{"compound": "CeNi2Al3", "space_group": "P6/mmm", "method": "PBE", "lattice constant a [Å]": 5.291, "lattice constant c [Å]": 4.043, "experiment": "a = 5.329, c = 4.052 Å (polycrystal, powder X-ray diffraction)"}
{"compound": "Pt3Bi2Se2", "space_group": "I213", "system": "conduction electrons", "method": "HSE06 + spin-orbit coupling", "Seebeck coefficient at 300 K (doping 1e+18 per cm³) [μV/K]": -7, "Seebeck coefficient at 300 K (doping 1e+19 per cm³) [μV/K]": -7, "Seebeck coefficient at 300 K (doping 1e+20 per cm³) [μV/K]": -6, "Seebeck coefficient at 300 K (doping 1e+21 per cm³) [μV/K]": -3}
{"compound": "SrHfF6", "space_group": "P21/c", "method": "r2SCAN", "bulk over shear modulus": 2.91, "longitudinal sound speed [km/s]": 3.91, "transverse sound speed [km/s]": 1.90, "mean sound speed [km/s]": 2.13, "Debye temperature [K]": 252, "minimum lattice thermal conductivity [W/(m K)]": 0.67}
{"compound": "Ca2Ag3AuGa4", "space_group": "P-4m2", "method": "r2SCAN", "states at the Fermi level per eV per atom of its element (Ca 3d)": 0.42, "states at the Fermi level per eV per atom of its element (Ag 4d)": 0.068, "states at the Fermi level per eV per atom of its element (Au 5d)": 0.12, "states at the Fermi level per eV per atom of its element (Ga 4s)": 0.051, "states at the Fermi level per eV per atom of its element (Ga 4p)": 0.56}
{"compound": "CaVO2", "space_group": "Fd-3m", "method": "r2SCAN", "density [g/cm³]": 4.45, "energy above competing phases [meV/atom]": 40, "cohesive energy [eV/atom]": 5.82}
{"compound": "LiTlNd2Mo4O16", "space_group": "C2/c", "system": "substitutional Pb on the Tl site, under the most favorable growth conditions for the defect", "method": "r2SCAN with HSE06 band edges", "remark": "further charges may be stable; Its formation energy is below zero at every Fermi level, so either the crystal takes up this defect in bulk, or a competing phase that would limit it isn't listed", "formation energy with Fermi level at valence band top (charge +1) [eV]": -2.72, "formation energy with Fermi level at valence band top (charge 0) [eV]": -0.13}
{"compound": "KAgV2O6", "space_group": "C2/c", "system": "substitutional N on the O site", "method": "the study of a defect (r2SCAN, against HSE06's band edges)", "defect's formation energy in mid-gap, under the growth that favours it [eV]": 4.33}
{"compound": "Zr2AlN", "space_group": "R-3m", "method": "LDA", "formation energy [eV/atom]": -1.29}